{"formula": "Co2MnGa", "sg": "P4/mmm, No. 123", "xc": "r2SCAN + SOC", "magnetic polarization J (spin only) [T]": 1.12, "lab value": "Co2MnGa (L2_1 full Heusler, Fm-3m): saturation moment per atom 0.975 μB (single crystal, 50 K, vibrating sample magnetometry)"}